Simulation summary

Within r2SCAN+U, FeOF [P2₁3] is found to have a theoretical Eg^dir of 2.64 eV.
Li2Al2Si3O10 [P3121] was studied in HSE06, where its theoretical Eg^dir equals 6.76 eV.
Within r²SCAN, LaHfNbO6 [Imm2] is found to have a theoretical Eg^dir of 2.59 eV.
Within HSE06, Cs₂PdAt₆ [I4/mmm] is found to have a theoretical Eg^dir of 0.95 eV.
Within r²SCAN, KAlF₄ [P4/mbm] is found to have a theoretical Eg^dir of 8.21 eV.
Within HSE06, AgMgVF6 [Imma] is found to have a theoretical Eg^dir of 3.37 eV.
Fr₄InCrCl₈ [Cmmm] was studied in r2SCAN+U, where its theoretical Eg^dir equals 0.85 eV.
BaTeF₆ [Fdd2] was studied in HSE06, where its theoretical Eg^dir equals 7.15 eV and its theoretical SOC-corrected band gap equals 6.92 eV.
Within HSE06, Ba₂TaCu₃P₄ [P4₂/nnm] is found to have a theoretical Eg^dir of 0.90 eV.
MgZrN₂ [R3̄m] was studied in HSE06, where its theoretical Eg^dir equals 3.21 eV and its crystal density equals 5.24 g/cm^3.
zinc-blende LiCl was studied in r2SCAN0, where its theoretical Eg^dir equals 8.50 eV, its crystal density equals 1.74 g/cm^3 and its E_hull (compound itself excluded from the hull) equals 5 meV/atom. As measured, LiCl (Fm-3m) has a band gap of 9.4 eV and a density of 2.1 g/cm³ (298 K).
Within HSE06, CeCd(PO4)2 [I-4m2] is found to have a theoretical Eg^dir of 3.20 eV.
Within r²SCAN, Li₃Sc₃Ni₂Sn₃ [P3m1] is found to have a theoretical Eg^dir of 0.37 eV.
AgFeCl3 [C2221] was studied in HSE06, where its theoretical Eg^dir equals 3.53 eV.
K₂H₂TeO₅ [P1̄] was studied in HSE06, where its theoretical Eg^dir equals 4.68 eV.
Within GGA-PBE, AlSb [F4̄3m] is found to have a theoretical Eg^dir of 1.27 eV. Measurements on AlSb (F-43m) find a smallest direct gap of 2.22 eV (300 K, optical).
Cs₅MnO₄ [P1̄] was studied in r²SCAN, where its theoretical Eg^dir equals 1.23 eV.
Within HSE06, Mn₂I₃Br [P3m1] is found to have a theoretical Eg^dir of 3.45 eV.
Within HSE06, CaCdSn₂O₆ [Imm2] is found to have a theoretical Eg^dir of 3.30 eV, a crystal density of 6.54 g/cm^3 and an E_hull (compound itself excluded from the hull) of 44 meV/atom.
KGaS₂ [R3̄m] was studied in HSE06, where its theoretical Eg^dir equals 2.90 eV.
Within HSE06, RhSbTe [P2₁3] is found to have a theoretical Eg^dir of 1.00 eV.
OsSbTe [P2₁/c] was studied in HSE06, where its theoretical Eg^dir equals 1.77 eV.
Within r2SCAN+U+rVV10, Mn₂MoO₄ [C2/c] is found to have a theoretical Eg^dir of 0.96 eV.
PdCl₃ [C2/m] was studied in HSE06, where its theoretical Eg^dir equals 0.30 eV.